DFT results

NaCl-type calcium sulfide, +1.6% (111) biaxial strain by PBEsol => lowest ω_opt(Γ) (< 0 if imaginary) 218.1 cm-1, lattice thermal conductivity (κxx + κyy + κzz)/3 at 300 K 22.58 W m⁻¹ K⁻¹, in-plane (⊥ c) lattice thermal conductivity at 300 K 22.43 W m⁻¹ K⁻¹, κL along the c axis at 300 K 22.90 W m⁻¹ K⁻¹, directionally averaged lattice thermal conductivity at 300 K without isotope scattering 24.20 W m⁻¹ K⁻¹
tetragonal germanium dioxide, 3 GPa by r2SCAN+D3(BJ) => hole effective mass (harmonic mean over directions) 1.278 mₑ
Zr5Sn2Si (I4/mcm, #140) by r2SCAN => E_f -0.7 eV atom⁻¹
fluorite-type platinum dialuminide, +4.5% (110) biaxial strain by r2SCAN => average DOS within approximately ±0.2 eV of the Fermi level 0.385 states/eV per atom, mean magnitude of the group velocity on the Fermi surface 9.874 10⁵ m/s, mean biaxial stress (tension positive) 5.466 GPa
barium zinc oxysulfide (Cmcm, #63) by r2SCAN+rVV10 => frequency of the lowest-lying optical mode 74 cm-1, highest optical phonon frequency for q → 0 including the nonanalytic term 641 cm-1, total bandwidth of hyperbolic dispersion 302 cm-1
Rb2O6IBr (R3m, #160) by PET-OMAD-S (machine-learned potential) => Voigt–Reuss–Hill shear modulus 13.99 GPa, polycrystalline Young's modulus (Hill) 34.15 GPa, second-order elastic constant C11 45.12 GPa, second-order elastic constant C12 12.93 GPa, second-order elastic constant C13 11.03 GPa, second-order elastic constant C33 28.22 GPa
U4As3 (I-43d, #220) by PBE => volume per atom 22 A^3/atom
K4(CO3)(O2) (Cm, #8) by r2SCAN => D_calc 2.20 g cm⁻³, energy above the lowest-energy combination of other phases 37 meV/atom, cohesive energy of the solid 4.11 eV atom⁻¹
zinc-blende indium nitride by PBE => compression modulus 121 GPa; vs observed: InN (wurtzite, P63mc): bulk modulus = 139 GPa (X-ray)
In3AsSe3 (R3m, #160), start: r²SCAN by G0W0@r2SCAN => minimum direct G0W0 band gap (r2SCAN starting point) 1.61 eV, difference between the direct and fundamental band gaps (G0W0 from r2SCAN) 0.03 eV
Ge3C (P-4m2, #115) by PBEsol => volume per atom 17 A^3/atom
chalcopyrite MgSnAs2 (I-42d), neutral As vacancy, 32-atom cell by r2SCAN => theoretical largest Eg near the Fermi energy 0.511 eV, theoretical occupied-unoccupied gap 0.063 eV
delta′-niobium nitride by PBEsol => phonon-limited in-plane resistivity ρab at 300 K 15.82 μΩ cm, e-ph resistivity at 300 K (I ∥ c) 12.92 μΩ cm, λep 0.187, electronic mean free path ℓ at 300 K 15.46 nm; vs observed: NbN (Fm-3m): electron–phonon coupling constant = 0.906 (by McMillan's formula); NbN (fcc, Fm-3m): resistivity = 78 μΩ cm; NbN (phase not stated): resistivity = 78 μΩ cm
L10 ZnPt by PBE => average DOS within approximately ±0.2 eV of the Fermi level 0.226 states/eV per atom, mean magnitude of the group velocity on the Fermi surface 11.31 10⁵ m/s, direction-averaged Drude plasma frequency 7.290 eV, intraband plasma energy for polarisation parallel to the basal plane 6.572 eV, free-carrier plasma energy in the c direction 8.549 eV, ρ0λ averaged over transport directions 10.78 10⁻¹⁶ Ω m²
Al2AsSb (P-4m2, #115), +2% (001) biaxial strain by rSCAN => lowest ω_opt(Γ) (< 0 if imaginary) 89.10 cm-1
NaW2O6 (P4/m, #83) by r2SCAN+U (remark: the magnetic order is undecided) => net spin moment 0.0 μ_B/atom
HfGeAs2Te6 (Cm, #8), gap: G0W0, wavelength: 1064, thickness: 500 by r2SCAN+rVV10 with independent particles and G0W0's gap, where absorption reaches 1 per μm => threshold energy hν for an absorption coefficient of 1 per micron 0.60 eV
SrCd2Si2 (I4/mmm, #139) by PBEsol, quasi-harmonic to first order => average linear thermal expansion coefficient at 300 K (PBEsol) 17.4 ppm/K, PBEsol Grüneisen parameter γ at 300 K 1.74, axial thermal expansivity αa at T = 300 K using the PBEsol functional 14.6 ppm/K, b-axis coefficient of thermal expansion αb at 300 K calculated with PBEsol 14.6 ppm/K, c-axis coefficient of thermal expansion αc at 300 K calculated with PBEsol 23.0 ppm/K
Rh5CdZnIn37 (P1) by r2SCAN => width of the hyperbolic energy window 0.00 eV, chroma 1, L* 88, a* (+ red, − green) 0.00, b* color value (+ yellow, − blue) 1, lowest plasma energy ħω_p over all polarisations 2.40 eV
Li2SiTeO6 (C222_1, #20) by r2SCAN+rVV10 => D_calc 4.43 g cm⁻³, cohesive energy of the solid 4.87 eV atom⁻¹
LiFePd2 (P4/mmm, #123) by r2SCAN (remark: the magnetic order is undecided) => max. atomic moment 3.46 μ_B, energy gain of the FM state over the most stable alternative spin configuration -1.6 meV per magnetic atom
Sr2Mn(PO4)(P2O7) (P2_1/c, #14) by r2SCAN+U (remark: the magnetic order is undecided) => net spin moment 0.2 μ_B/atom
Si: silicon with 2 Pd and 1 H added, in charge state −1, structure beb3b3 by PBEsol => ΔE vs. initial structure -0.28 eV
CaGd3SbO4 (Cm, #8) by PBE => D_calc 6.69 g cm⁻³, energy above the lowest-energy combination of other phases 9 meV/atom, cohesive energy of the solid 5.97 eV atom⁻¹
scandium tantalate (Cmmm, #65) by PBEsol => mean high-frequency relative permittivity 5.354, mean long-wavelength refractive index 2.314
tetragonal zinc fluoride, 3 GPa by PBEsol => theoretical Eg (direct) 3.393 eV; vs observed: ZnF2 (P42/mnm) at ambient pressure: band gap = 7.0 eV
CoPt2Se4 (C2/m, #12), double counting: fixed, kelvin: 600 by PBEsol+DMFT at 600 K with a fixed double counting => magnetic-ion contribution to the states at the poorer edge of the DMFT gap (0 if there is no gap or a wide band sets it) 0.0 %
Zr2TaNb (Immm) by r2SCAN+rVV10 => D_calc 9.51 g cm⁻³, energy above the lowest-energy combination of other phases 171 meV/atom, cohesive energy of the solid 6.60 eV atom⁻¹, N(EF) 1.70 per eV per atom
Zr6Co23 (Fm-3m, #225) by r2SCAN (remark: the magnetic order is undecided) => max. atomic moment 2.15 μ_B, saturation magnetisation μ_0M_s 1.02 T, Fermi-level spin polarization magnitude 23 %
hexagonal GST-147 (P-3m1, #164), +2% (0001) biaxial strain by rVV10 => εzz (z normal to the (0001) plane) -2.121 %
PbCdSnTe3 (P3m1, #156), (11-20) facet, slab thickness = 8.8 Å by AM05 => surface ionization potential 4.6 eV
lithium fluoride (Pm-3n, #223) by r2SCAN => E_f -3.1 eV atom⁻¹; vs observed: LiF (Fm-3m): formation enthalpy = -616 kJ/mol (298 K)